First-principles data

C19H11Br2NO (P-1) was studied in r²SCAN+rVV10, where its volume equals 11.0 Å³/atom. Within MACE-MPA-0 (machine-learned potential), AlFeMnV (F-43m) is found to have a volume of 11.9 Å³/atom. Within r²SCAN+U, La3FeO6 (Cmc21) is found to have a volume of 15.9 Å³/atom. K2HgF4 (Fdd2) was studied in r2SCAN meta-GGA, where its volume equals 15.8 Å³/atom. Within DFT-LDA, GaCa3O (Pm-3m) (ε_biax = +0.8% in the (001) plane) (remark: doubtful: the k-mesh, or the interpolation on it, may be too coarse) is found to have a volume of 20.5 Å³/atom. Within r2SCAN meta-GGA, AlCu5Sc6 (Cmmm) is found to have a volume of 17.4 Å³/atom. GaPd2Mn (Fm-3m) was studied in r2SCAN meta-GGA, where its volume equals 14.7 Å³/atom. Within HSEsol, Ga16PdSr7Te16Se16 (C2) is found to have a volume of 29.1 Å³/atom. Within rev-vdW-DF2, Zr4O4Te3S (I4mm) is found to have a volume of 19.0 Å³/atom. ordered Ga0.25Al0.75N (Pm) was studied in r²SCAN+rVV10, where its volume equals 10.6 Å³/atom. Within r2SCAN meta-GGA, ZrSi2CGe2 (Imm2) (ε_biax = +1.5% in the (100) plane) is found to have a volume of 19.1 Å³/atom. TaO5As (P4/n) was studied in r2SCAN meta-GGA, where its volume equals 12.4 Å³/atom. Within r²SCAN+rVV10, HgGa2I2 (R-3m) is found to have a volume of 32.0 Å³/atom. monoclinic MnZnLa2O6 was studied in r²SCAN+U, where its volume equals 11.9 Å³/atom. hexagonal BaAl2O4 (P63) was studied in r2SCAN meta-GGA, where its volume equals 14.9 Å³/atom. Measurements on BaAl2O4 (P63) find a volume of 14.95 Å³/atom (diffraction). BaLaAu2As2 (P-3m1) was studied in DFT (PBEsol), where its volume equals 24.9 Å³/atom. Within DFT (PBEsol), SnNb4C2P (P-6m2) is found to have a volume of 14.4 Å³/atom. Within r²SCAN+rVV10, ScMgGeP3 (R3m) is found to have a volume of 20.9 Å³/atom. Within HSE06 hybrid DFT, wurtsalt ZrZnN2 is found to have a volume of 12.2 Å³/atom. AlIrSi (Pmn21) was studied in r2SCAN meta-GGA, where its volume equals 14.3 Å³/atom. Sc4Ba3O9 (R-3) (ε_biax = -2% in the (0001) plane) was studied in rigid-ion Morse (force field), where its volume equals 14.2 Å³/atom. CsRb2PuBr6 (P21/c) was studied in r²SCAN+U, where its volume equals 42.4 Å³/atom. Co9Se8 (Fm-3m) was studied in r2SCAN meta-GGA, where its volume equals 16.6 Å³/atom. Within r2SCAN meta-GGA, CaPdZnGa2 (I-4m2) is found to have a volume of 18.8 Å³/atom.